When antiperovskite Ca3SnO (Pm-3m) is calculated with r²SCAN+rVV10, the density is 3.83 g/cm³, the energy above competing phases is -68 meV/atom and the cohesive energy is 4.44 eV/atom.
When a two-dimensional structure of Hf1 Pt1 S6 Sn1 (P312) (4L) is calculated with HISS, the surface electron affinity is 4.81 eV.
When K1 La1 O6 Zr2 (P4/mmm) is calculated with PBEsol, the formation energy is -3.30 eV/atom.
When Ag1 Au1 La2 O4 (P-1) (ε = +2% along [010], all other strain components zero) is calculated with DD-r²SCANH, the calculated band gap is 3.46 eV.
We ran r²SCAN+rVV10 on Ca1 Cu1 Gd1 Se2 Te1 (Cmcm) and found that its formation energy is -1.58 eV/atom.
We ran r²SCAN with the coupling to phonons on Ge2 Pd1 (Pnnm) and found that its Sommerfeld coefficient γ in r2SCAN, with any correction for spin-orbit coupling is 3.50 mJ/(mol K²).
We ran LDA on I6 Na1 Rb2 Rh1 (P-3m1) (remark: doubtful) and found that its static dielectric constant is 8.6.
We ran r2SCAN on Ge1 Pd2 Pt1 (P4/mmm) and found that its resistivity times mean free path along worst axis is 38.6 ×10⁻¹⁶ Ω m².
We ran dielectric-dependent PBE0 on GaN with an a-Mg$_{0.8}$B$_{0.2}$O$_{1.1}$ overlayer (remark: a learned potential made the glass) and found that its calculated insulator gap is 6.463 eV.
We ran r2SCAN on Cr1 Fr3 H6 (Fm-3m) and found that its field gradient Vzz (Cr) is 0.00 ×10²¹ V/m², its field gradient Vzz (H) is 0.71 ×10²¹ V/m², its field gradient's asymmetry (H) is 0.00, its quadrupole coupling size (H) is 0.049 MHz and its highest NQR line (H) is 0.037 MHz.
When Co1 Ga1 S8 W4 (F-43m) is calculated with BEEF-vdW (remark: doubtful: it includes the strain energy of another functional's geometry), the formation energy is -0.53 eV/atom.
When Cu1 I1 (P-3m1) is calculated with r²SCAN+rVV10, the gap slope with pressure is 16.7 meV/GPa, the calculated gap slope with log volume is -0.39 eV, the calculated least direct gap slope with log volume is -0.39 eV and the hydrostatic bulk modulus is 23.3 GPa. Experimentally, Cu1 I1 (F-43m) has a bulk modulus of 36.6 GPa (powder, high-pressure neutron diffraction).
We ran r2SCAN on Ni21 P6 Sb2 (Fm-3m) and found that its field gradient Vzz (Sb) is 0.00 ×10²¹ V/m², its field gradient Vzz (P) is 1.79 ×10²¹ V/m² and its field gradient's asymmetry (P) is 0.00.
When Mg1 Rh4 Sn3 (I4/mmm) is calculated with r2SCAN, the nearest neighbours (Rh–Sn) is 2.73 Å and the nearest neighbours (Mg–Rh) is 2.79 Å.
We ran r2SCAN on Al2 Co1 Ir2 Ni1 Zr2 (P-4m2) and found that its magnetic moment is 0.00 μB/atom.
We ran r²SCAN+rVV10 shifted to the HSE06 gap on Cs1 P1 Pb1 Se4 (Pnma) and found that its calculated onset above band gap is 0.27 eV, its onset of direct absorption at 10 per μm is 3.20 eV, its direct absorption at 589 nm is 0.00 per μm and its efficiency of an ideal solar cell 0.5 μm thick by direct absorption is 9.3 %.
When Al5 Ni4 Ti1 (P4/mmm) is calculated with r2SCAN, the elastic constant (C11) is 225 GPa, the elastic constant (C12) is 121 GPa, the elastic constant (C13) is 136 GPa, the elastic constant (C33) is 206 GPa, the elastic constant (C44) is 133 GPa and the elastic constant (C66) is 115 GPa.
We ran r2SCAN on N10 Sc5 Zr4(20-1) surface (C2/m) (outermost layer N, subsurface Sc$_{3}$Zr$_{2}$N$_{3}$) and found that its work function is 2.73 eV.
When Ca2 Ir1 Rh3 (P6$_{3}$/mmc) is calculated with r2SCAN, the field gradient Vzz (Ca) is 0.49 ×10²¹ V/m², the field gradient's asymmetry (Ca) is 0.00, the quadrupole coupling size (Ca) is 0.485 MHz, the highest NQR line (Ca) is 0.104 MHz and the field gradient Vzz (Rh) is 3.08 ×10²¹ V/m².
We ran r2SCAN on F2 Yb1 (P4$_{2}$/mnm) and found that its field gradient Vzz (F) is -2.04 ×10²¹ V/m² and its field gradient's asymmetry (F) is 0.02.
When RbNa2Mn3(P2O7)2Cl (C2/c) is calculated with r²SCAN+U, the electron mass (at 6° from a) is 0.48 m_e, the electron mass (along b) is 0.49 m_e and the electron mass (at 6° from the normal to the ab plane) is 0.50 m_e.
When Lu1 O6 Y3 (C2) (T = 600 K) is calculated with r2SCAN, the lattice thermal conductivity is 4.9 W/(m K), the isotopically pure lattice thermal conductivity is 4.9 W/(m K), the lattice thermal conductivity in 100 nm grains is 3.2 W/(m K), the lattice thermal diffusivity is 1.8 mm²/s, the isochoric heat capacity is 2.67 MJ/(m³ K) and the heat capacity weighted anharmonic linewidth percent of frequency is 3.1.
When V on Sn's site in CaSnO3 (Pnma) is calculated with r²SCAN with HSE06 band edges, the zero phonon line (hole capture at charge 0) is 2.77 eV, the relaxation energy (hole capture at charge 0) is 0.84 eV, the mean phonon energy (hole capture at charge 0) is 76 meV, the lower bound on the Huang Rhys factor (hole capture at charge 0) is 11.1, the classical barrier to nonradiative capture (hole capture at charge 0) is 1.11 eV and the emission peak if radiative (hole capture at charge 0) is 1.93 eV.
When Cl on O's site in V2O5 (C2/m) (site 4i at 0.15 0 0.48) is calculated with r²SCAN+rVV10 with HSE06 band edges (remark: further charges may be stable), the emission width at 300 K (hole capture at charge 0) is 0.44 eV.
When mobile holes (h⁺) in Ag1 O5 Sn1 V1 (C2/c) is calculated with HSE06+SOC (remark: The holes are so heavy that they may hop rather than move in bands, which the calculation assumes), the Seebeck coefficient at 600 K (doping 1e+18 per cm³) is 800 μV/K, the Seebeck coefficient at 600 K (doping 1e+19 per cm³) is 602 μV/K, the Seebeck coefficient at 600 K (doping 1e+20 per cm³) is 403 μV/K and the Seebeck coefficient at 600 K (doping 1e+21 per cm³) is 201 μV/K.
We ran r2SCAN on Ge1 In4 S4 (Pa-3) (T = 300 K) and found that its cubic forces at classical thermal displacements percent of harmonic is 19, its four phonon percent of heat carrying phonons scattering is 6 and its tunnelling percent of conductivity is 5.
When CeZnPN (R-3m) is calculated with r2SCAN, the electrons per atom (filled shells, P 3p) is 4.4, the band centre from the valence band top (filled shells, P 3p) is -2.59 eV, the electrons per atom (filled shells, N 2p) is 3.7 and the band centre from the valence band top (filled shells, N 2p) is -2.27 eV.
We ran r2SCAN on Mo4InAlC2 (P-6m2) and found that its resistivity times mean free path along worst axis is 77.4 ×10⁻¹⁶ Ω m².
When Ba1 Mn1 O6 W1 (P312) is calculated with r2SCAN, the formation energy is -2.56 eV/atom.
When B2 Co7 U3 (P6$_{3}$/mmc) is calculated with r2SCAN, the bulk modulus is 192 GPa.
When MoNiIr (P21/m) is calculated with r2SCAN, the shear modulus is 120 GPa, the Young's modulus is 318 GPa, the Poisson ratio is 0.32, the density is 14.3 g/cm³, the hydrostatic bulk modulus is 296 GPa and the universal anisotropy index is 0.28.
We ran r²SCAN+rVV10 on rock-salt GeSe (Fm-3m) and found that its formation energy is -0.17 eV/atom. Experimentally, GeSe (Pnma) has a formation enthalpy of -50.3 kJ/mol, or -0.261 eV/atom (298.15 K, fluorine combustion calorimetry).